[r2SCAN meta-GGA] Zr4AlN2 [Cmcm]: average interband contribution to Im(ε) in the 800–2500 nm range = 30
[r2SCAN meta-GGA] alpha-quartz silica, complex of a substitutional P impurity at the Si site and a substitutional C impurity at the Si site: binding energy E_b (C_Si× + P_Si• -> (C_Si–P_Si)•, > 0 is attractive) = 0.51 eV
[r2SCAN meta-GGA] Rh₂TaY [No. 123]: mean atoms-in-molecules (AIM) charge on Y = 1.53 e, mean atoms-in-molecules (AIM) charge on Ta = 1.43 e, mean atoms-in-molecules (AIM) charge on Rh = -1.48 e
[r2SCAN+rVV10] C₃₂H₂₈N₄NiO₈ [No. 2]: mean atomic volume = 9.7 A^3/atom [experiment: volume = 10.26 Å³/atom (296 K, diffraction)]
[r2SCAN meta-GGA] ScPd2Sb [Fm-3m]: real part of the dielectric constant at a wavelength of 633 nm = -7.9, dielectric loss factor ε″ at 633 nm wavelength = 22
[HSE06 hybrid DFT] PbZrO4 [P2/c]: HSE06 bulk modulus = 164 GPa, HSE06 shear modulus G = 66 GPa, HSE06 Young's modulus = 175 GPa
[r2SCAN-L] B20 AlPt [No. 198], +1.5% shear strain between [110] and [001]: density of states N(E) averaged over approximately E_F ± 0.2 eV = 0.220 states/eV per atom, E_strain = 0.780 meV/atom, tangential stress = 1.117 GPa
[DFT (PBEsol)] AgAlO2 [P63/mmc], (10-10) surface, 10.0 Å film: surface energy γ = 1.00 J/m²
[r2SCAN meta-GGA] RuPt [P4/nmm]: lowest zone-centre optic mode frequency (negative when imaginary) = 89.92 cm⁻¹
[HSE06 + SOC] rhombohedral bismuth selenide: thermoelectric power of the undoped crystal parallel to the a axis at 300 K = -102 μV/K, thermoelectric power of the undoped crystal parallel to the a axis at 600 K = -88 μV/K, Seebeck tensor component S_cc at 900 K without doping = 162 μV/K
[r2SCAN meta-GGA] Be₄Li₂O₆Sr [No. 130]: electric field gradient (EFG) V_zz at lithium nuclei = -0.175 ×10²¹ V/m², EFG asymmetry parameter η at the Li site = 0.77, abs(C_Q) for Li = 0.170 MHz, highest pure quadrupole resonance frequency of lithium = 0.093 MHz, electric field gradient (EFG) V_zz at strontium nuclei = -0.89 ×10²¹ V/m², EFG asymmetry parameter η at the Sr site = 0.00
[r2SCAN meta-GGA] BNi₆P₂ [No. 189]: bulk modulus B = 234 GPa
[r2SCAN meta-GGA] PtAuSn2 [P-3m1]: Pt 5d PDOS at E_F (states/eV/Pt atom) = 0.40, Au 5d PDOS at E_F (states/eV/Au atom) = 0.19, Sn 5s PDOS at E_F (states/eV/Sn atom) = 0.10, Sn 5p PDOS at E_F (states/eV/Sn atom) = 0.42
[HSE06 + SOC] CaKO₉P₃ [No. 188], electrons: Seebeck coefficient at 600 K and a carrier concentration of 1e+18 cm⁻³ = -502 μV/K, Seebeck coefficient at 600 K and a carrier concentration of 1e+19 cm⁻³ = -306 μV/K, Seebeck coefficient at 600 K and a carrier concentration of 1e+20 cm⁻³ = -133 μV/K
[HSE06 hybrid DFT] BiMgO₅Ta [No. 14]: theoretical smallest direct band-gap energy E_g,dir = 4.93 eV, bandgap calculated with spin–orbit coupling (SOC) = 4.59 eV, theoretical direct gap E_g,dir with spin-orbit coupling included = 4.64 eV
[DFT-LDA] Ca₄Ru [No. 221]: Poisson's ratio (Voigt–Reuss–Hill average) = 0.290, polycrystalline longitudinal sound velocity = 4.630 km s⁻¹, aggregate shear-wave velocity V_S = 2.519 km s⁻¹, Debye characteristic temperature from elastic data = 266.2 K
[DFT (PBEsol)] Cr₄Mg [No. 87]: c33 = 368.9 GPa, c44 = 38.89 GPa, Poisson's ratio (Voigt–Reuss–Hill average) = 0.365, polycrystalline longitudinal sound velocity = 6.477 km s⁻¹, aggregate shear-wave velocity V_S = 2.984 km s⁻¹, Debye characteristic temperature from elastic data = 433.9 K
[SCAN] CdCoF₅ [No. 71], spins alternating (110) planes: theoretical bandgap energy = 1.37 eV
[r2SCAN meta-GGA] Am₂CeO₆ [No. 164]: mean atoms-in-molecules (AIM) charge on Ce = 2.39 e, mean atoms-in-molecules (AIM) charge on Am = 2.36 e, mean atoms-in-molecules (AIM) charge on O = -1.18 e
[HSE06 hybrid DFT] F₆MnSn [No. 2]: magnetization M = 0.00 μB per atom
[r2SCAN meta-GGA] BiO₆PrRa₂ [No. 148]: average electron effective mass = 0.44 m0
[r2SCAN + SOC] dibarium silicide [No. 62], electrons (remark: The undoped crystal's own electrons and holes change the coefficient by 10 μV/K or more up to 10¹⁸ per cm³ at 300 K, up to 10¹⁹ at 600 K and up to 10²⁰ at 900 K, and the second set's often at heavier doping and lower temperature too. Those values hang on the gap, and on giving electrons and holes the same relaxation time. r2SCAN usually makes a gap too narrow. HSE06 gives these bands a gap of 0.32 eV): maximum power factor per unit relaxation time (PF/τ) for Seebeck magnitudes ≥ 100 μV/K at 600 K = 6.6 ×10¹⁰ W/(m K² s)
[r2SCAN meta-GGA] Pt₂SrZn₂ [No. 139]: imaginary part of the interband dielectric function at 0.5 eV = 50, imaginary part of the interband dielectric function at 0.75 eV = 56, imaginary part of the interband dielectric function at 1 eV = 54, imaginary part of the interband dielectric function at 1.25 eV = 52, imaginary part of the interband dielectric function at 1.5 eV = 32, imaginary part of the interband dielectric function at 2 eV = 13
[r2SCAN+rVV10] TaNbSe4 [P-6m2]: average atomic basin volume of tantalum from Bader analysis = 14.0 Å³, average atomic basin volume of niobium from Bader analysis = 13.9 Å³, average atomic basin volume of selenium from Bader analysis = 26.8 Å³